- montroydite (HgO), +1.5% strain applied along the [100] axis: PBEsol+D3(BJ) (remark: doubtful: it relaxed to a cell whose proportions differ from the given one's by over 8%) cell volume per atom 14.3 A^3/atom [experimental value: unstrained HgO (Pnma): volume = 16.07 Å³/atom (diffraction)]
- tetragonal ZnGa$_2$SiAs$_4$(110) (space group I$\bar{4}$2m): r2SCAN E$_{surf}$ 0.75 J m⁻²
- ZnSnSb2 (space group P-4m2): r2SCAN+rVV10 density of states at the Fermi level 0.020 per eV per atom
- trigonal Li$_2$SrPbP$_2$ (space group P$\bar{3}$m1): PBEsol modulus of rigidity (Hill average) 33.29 GPa, VRH-averaged elastic modulus E 81.71 GPa, c$_{11}$ 104.7 GPa, c$_{12}$ 20.36 GPa, c$_{13}$ 37.65 GPa
- tetragonal CsNaMg$_2$As$_2$ (space group P4mm): r2SCAN+rVV10 electron effective mass for density of states calculations 0.18 m_0, effective density of states for electrons at T = 300 K 1.9e+18 per cm³, energy offset of the second conduction band from the first 1.07 eV, valence-band hole effective mass 0.77 m_0, hole DOS effective mass 2.8 m_0, effective DOS N$_v$ (T = 300 K) 1.2e+20 per cm³
- orthorhombic Ba$_2$BiSbS$_5$ (space group Cmc2$_1$): HSE06 + SOC electrical conductivity per relaxation time σ/τ of the undoped material at 300 K 0.030 ×10¹⁸ per Ω m s, electrical conductivity per relaxation time σ/τ of the undoped material at 600 K 0.57 ×10¹⁸ per Ω m s, electrical conductivity per relaxation time σ/τ of the undoped material at 900 K 1.8 ×10¹⁸ per Ω m s
- orthorhombic ErCuS$_2$ (space group Pnma): r2SCAN average on-site harmonic force constant for erbium 136 N/m, average on-site harmonic force constant for copper 50 N/m, average on-site harmonic force constant for sulfur 127 N/m
- orthorhombic HoZn$_2$ (space group Imma): r2SCAN free-carrier plasma frequency 4.26 eV, Fermi-surface rms average of v$_F$ 5.22 ×10⁵ m/s, ρλ 15.0 ×10⁻¹⁶ Ω m², lowest plasma frequency ω$_p$ 3.73 eV, largest intraband plasma frequency 4.92 eV, ρ × λ (best axis) 12.7 ×10⁻¹⁶ Ω m²
- CoInGa2O6 (space group C2/c): r2SCAN+U asymptotic Curie temperature -20 K
- tetragonal Rb$_2$HfBr$_6$ (space group I4/m): PBEsol cell volume per atom 33.2 A^3/atom
- epsilon-FeO(OH) (space group Pmn21): a study of an altermagnet's splitting in HSE06 (with r2SCAN+U's k-mesh correction) (remark: from a coarse k-mesh) HSE06-calculated average altermagnetic (AM) splitting of opposite-spin bands 0.096 eV
- orthorhombic In$_3$GaSbAs$_3$ (space group Amm2): HSE06 cell volume per atom 28.6 A^3/atom